r2SCAN predicts that Ti<sub>4</sub>Fe (space group I4/mmm) has a ρλ along the worst axis of 32.4 ×10⁻¹⁶ Ω m². MACE-MPA-0 (machine-learned potential) gives Nb5Pt2 (space group I4/mmm) a volume per atom of 17.5 Å^3/atom. r2SCAN gives zirconium molybdate phosphate (Zr<sub>2</sub>MoO<sub>4</sub>(PO<sub>4</sub>)<sub>2</sub>) (space group Pbcn) a m<sub>e</sub>* of 3.50 mₑ. r2SCAN gives Ca<sub>2</sub>OClF (space group C2/m) an energy above the ground-state hull of 67 meV atom⁻¹, a cohesion energy of 5.17 eV per atom and a volumetric mass density of 2.69 g cm⁻³. HSE06+SOC predicts that p-type conduction in Ag<sub>2</sub>HgSiTeS<sub>3</sub> (space group Cm) has a thermoelectric power at 300 K and a carrier density of 1e+18 cm⁻³ of 551 uV/K, a thermoelectric power at 300 K and a carrier density of 1e+19 cm⁻³ of 355 uV/K, a thermoelectric power at 300 K and a carrier density of 1e+20 cm⁻³ of 172 uV/K and a thermoelectric power at 300 K and a carrier density of 1e+21 cm⁻³ of 50 uV/K. HSE06 gives CrP<sub>4</sub>O<sub>12</sub> (space group P2<sub>1</sub>) a largest absolute integrated magnetization in any Cr atomic sphere of 1.78 μB. r2SCAN+rVV10 predicts that the B2 cesium chloride(211) surface (terminated by a half-occupied layer of CsCl over CsCl) has an occupied surface-state energy relative to the VBM of 0.18 eV and a half the trace of the surface stress tensor (tensile positive) of 0.2 N/m. r2SCAN+rVV10 predicts that La<sub>4</sub>SnPTe<sub>2</sub> (space group P2/m) has a calculated E<sub>g</sub> (with SOC) of 0.00 eV. r2SCAN gives Mn<sub>2</sub>Co<sub>4</sub>GaAl (space group P4/mmm) a CIE 1976 lightness of 75, an a* of 1, a CIE b* of -7 and a C* (CIELAB color) of 7. r2SCAN+rVV10 with HSE06 band edges gives Ag(001)/YTaO<sub>4</sub>(010) (M′-fergusonite structure) a Schottky barrier to the conduction band of 0.974 eV. HSE06 gives BaAg<sub>8</sub>S<sub>5</sub> (space group P2<sub>1</sub>/m) a calculated bandgap energy of 1.32 eV. Boltzmann equation in PET-MAD, on a structure that the potential relaxed and DFT didn't predicts that Ca2ZrO4 (space group Pbam) (temperature: 300) has a MLIP-BTE fraction of phonon thermal conductivity arising from intermode tunneling at 300 K of 6.42 %, a 4ph share of the total scattering rate of heat-carrying phonons at 300 K (phonon BTE with an ML potential) of 6.0 %, a phonon mean free path at which the normalized cumulative κ<sub>L</sub> reaches 0.5 (BTE with an MLFF, T = 300 K) of 17.1 nm, an a-axis lattice thermal conductivity at 300 K (BTE, machine-learned potential) of 6.27 W/(m K), a lattice contribution to the thermal conductivity along b at 300 K (Boltzmann transport, ML interatomic potential) of 5.39 W/(m K) and a c-axis κ<sub>lat</sub> at 300 K from Boltzmann transport with a machine-learned force field of 12.17 W/(m K). r2SCAN+U predicts that Ca<sub>2</sub>CrTiO<sub>6</sub> (space group P2<sub>1</sub>/c) has a volume per atom of 10.8 Å^3/atom. r2SCAN predicts that Ca3Ag7Ge4 (space group C2/m) has a per-atom electron population of the occupied Ag(4d) states of 9.8, a centre of gravity of the occupied Ag 4d states with respect to the Fermi energy of -5.03 eV, a per-atom electron population of the occupied Ge(4s) states of 1.7, a centre of gravity of the occupied Ge 4s states with respect to the Fermi energy of -8.47 eV, a per-atom electron population of the occupied Ge(4p) states of 3.7 and a centre of gravity of the occupied Ge 4p states with respect to the Fermi energy of -2.45 eV. r2SCAN+D3(BJ)-ATM gives diyttrium carbide electride (space group R-3m) a volume per atom of 22.9 Å^3/atom. As measured, it has a volume of 22.71 Å³/atom (diffraction). PBEsol predicts that Hf<sub>3</sub>VN<sub>4</sub> (space group Pmmm) has an average DOS within approximately ±0.2 eV of the Fermi level of 0.421 states/eV per atom, a spin polarization near E<sub>F</sub> of 15.36 %, a Voigt–Reuss–Hill shear modulus of 160.9 GPa, a Hill Young's modulus E<sub>H</sub> of 402.1 GPa, a maximum local spin moment of 0.985 μB and a Poisson's ratio (Voigt–Reuss–Hill average) of 0.249.